rhombohedral MnZrB₂O₆ (R-3), temperature: 600 K
functional: r2SCAN+U
median phonon MFP for thermal transport: 8.9 nm
median group velocity of heat-carrying phonons: 3.4 km/s
κ-weighted median phonon relaxation time: 2.4 ps

tetragonal InZnMg₁₄ (P4/mmm)
functional: DFT-r2SCAN
maximum phonon energy: 35 meV

monoclinic Ni₈Fe₂Ge (C2/m)
functional: DFT-r2SCAN
DOS at EF: 0.70 per eV per atom

monoclinic NbRbF₅ (C2/c)
functional: DFT-r2SCAN
effective density of states at the valence band edge at 300 K: 1.3e+21 cm⁻³
splitting between the top valence band and the next same-spin band: 0.00 eV

tetragonal Ga₂GeSe (I-42d)
functional: DFT-r2SCAN
remark: signs depend on the cell's orientation
SHG coefficient d14: -169 pm/V

Ca4Te2SeS (P2/m), holes
functional: HSE06 + spin-orbit coupling
900 K Seebeck coefficient when doped to 1e+18 carriers per cubic centimeter: 559 uV/K
900 K Seebeck coefficient when doped to 1e+19 carriers per cubic centimeter: 363 uV/K
900 K Seebeck coefficient when doped to 1e+20 carriers per cubic centimeter: 187 uV/K
900 K Seebeck coefficient when doped to 1e+21 carriers per cubic centimeter: 78 uV/K

Al(111) on VB(111) (CrB structure)
functional: r2SCAN+rVV10
interface separation energy: 3.59 J/m^2
min(W_sep, 2γ_metal): 2.06 J/m^2
contact angle: 0 degrees
film–substrate separation: 1.71 Å

HfZr2PbO8 (I-42m), at 7.5 GPa
functional: DFT-PBEsol
lowest zone-center optical phonon frequency (negative if imaginary): 68.03 1/cm
average high-frequency dielectric constant: 6.031
mean long-wavelength refractive index: 2.456
birefringence (ne − no): -0.145

AgCd2GaS4 (Pmn21)
functional: AM05
length of lattice vector a: 8.097 Å
lattice parameter b: 6.907 Å
cell length c: 6.588 Å
lab value: a = 8.139, b = 6.939, c = 6.601 Å (on the paper's own axes)

orthorhombic Sc₂CaS₄ (Pnma), electron carriers
functional: HSE06 + spin-orbit coupling
maximum power factor per unit relaxation time (PF/τ) at 300 K: 4.2 ×10¹⁰ W/(m K² s)
maximum power factor per unit relaxation time (PF/τ) at 600 K: 14 ×10¹⁰ W/(m K² s)
maximum power factor per unit relaxation time (PF/τ) at 900 K: 26 ×10¹⁰ W/(m K² s)

tetragonal Zn₄PbTe₅ (I-4m2)
functional: PET-OMat-S (machine-learned potential)
lowest zone-center optical phonon frequency (negative if imaginary): 10.50 1/cm

monoclinic GaZn₂Sc₂ (C2/m)
functional: DFT-r2SCAN
distance between the nearest zinc and gallium atoms: 2.46 Å
distance between the nearest scandium and zinc atoms: 2.84 Å

Cu5Sn2S7 (C2)
functional: DFT-r2SCAN
EFG Vzz (Sn): 9.14 ×10²¹ V/m²
electric field gradient asymmetry η at the tin nucleus: 0.05

triclinic NiTeSe₂ (P1)
functional: DFT-r2SCAN
largest sphere-integrated spin magnetisation: 0.71 Bohr magnetons

monoclinic PdSeO₃ (C2/m), interstitial copper, μi fixed by the host's decomposition phases
functional: r2SCAN+rVV10 with HSE06 band edges
remark: further charges may be stable
formation energy with the Fermi level at midgap: 1.81 eV

cubic Nb₃InBa₄O₁₂ (Im-3m)
functional: DFT-r2SCAN
ħω_p (intraband, unscreened): 1.68 eV
lowest bulk plasmon energy: 0.60 eV
energy width of the transparent range above the plasmon: 0.14 eV
absorptance averaged over the solar spectrum in the opaque limit: 82 %
visible light transmission (VLT) through a 10 nm film: 96 %
mean imaginary dielectric constant ε₂ due to interband transitions at wavelengths of 800 to 2500 nm: 4.2